First-principles data

compound & space group & functional & result & lab value \\
\hline
SrGa4 & I4/mmm & DFT (r2SCAN) & resistivity at 300 K (a) 14 μΩ cm; resistivity at 300 K (c) 45 μΩ cm & - \\
Fe$_7$Co & Immm & DFT-PBEsol & resistivity at 300 K (a) 8.0 μΩ cm; resistivity at 300 K (b) 7.6 μΩ cm; resistivity at 300 K (c) 9.7 μΩ cm & - \\
Ba$_5$Al$_5$Sn & P$\bar{6}$m2 & PBEsol with spin–orbit coupling & resistivity at 300 K (a) 88 μΩ cm; resistivity at 300 K (c) 83 μΩ cm & - \\
ZrRhCu$_2$ & I4/mmm & DFT (r2SCAN) & resistivity at 300 K (a) 11 μΩ cm; resistivity at 300 K (c) 19 μΩ cm & - \\
HfGeSe & P4/nmm & DFT (r2SCAN) & resistivity at 300 K (a) 14 μΩ cm; resistivity at 300 K (c) 110 μΩ cm & - \\
NdZn$_3$ & Pnma & DFT (r2SCAN) & resistivity at 300 K (a) 74 μΩ cm; resistivity at 300 K (b) 80 μΩ cm; resistivity at 300 K (c) 73 μΩ cm & - \\
Sc$_8$CN$_3$ & R$\bar{3}$m & DFT (r2SCAN) & resistivity at 300 K (a) 20 μΩ cm; resistivity at 300 K (c) 87 μΩ cm & - \\
CoPd & Cmcm & DFT-PBEsol & resistivity at 300 K (a) 3.4 μΩ cm; resistivity at 300 K (b) 3.9 μΩ cm; resistivity at 300 K (c) 3.6 μΩ cm & - \\
MnPd$_6$Sb & P4/mmm & DFT-PBEsol & resistivity at 300 K (a) 25 μΩ cm; resistivity at 300 K (b) 30 μΩ cm; resistivity at 300 K (c) 33 μΩ cm & - \\
YMg$_2$ZrAu$_4$ & P4/mmm & PBEsol with spin–orbit coupling & resistivity at 300 K (a) 39 μΩ cm; resistivity at 300 K (c) 36 μΩ cm & - \\
YPdGa & Pnma & DFT (r2SCAN) & resistivity at 300 K (a) 37 μΩ cm; resistivity at 300 K (b) 38 μΩ cm; resistivity at 300 K (c) 67 μΩ cm & - \\
DyPt2Si & No. 62 & DFT (r2SCAN) & resistivity at 300 K (a) 97 μΩ cm; resistivity at 300 K (b) 58 μΩ cm; resistivity at 300 K (c) 60 μΩ cm & - \\
C49 HfGe$_2$ & - & PBEsol with spin–orbit coupling & resistivity at 300 K (a) 23 μΩ cm; resistivity at 300 K (b) 64 μΩ cm; resistivity at 300 K (c) 25 μΩ cm & resistivity = 58.7 μΩ cm, resistivity = 170 μΩ cm (polycrystal, 293 K, four-probe) \\
YZn$_3$ & Pnma & DFT (r2SCAN) & resistivity at 300 K (a) 33 μΩ cm; resistivity at 300 K (b) 30 μΩ cm; resistivity at 300 K (c) 51 μΩ cm & - \\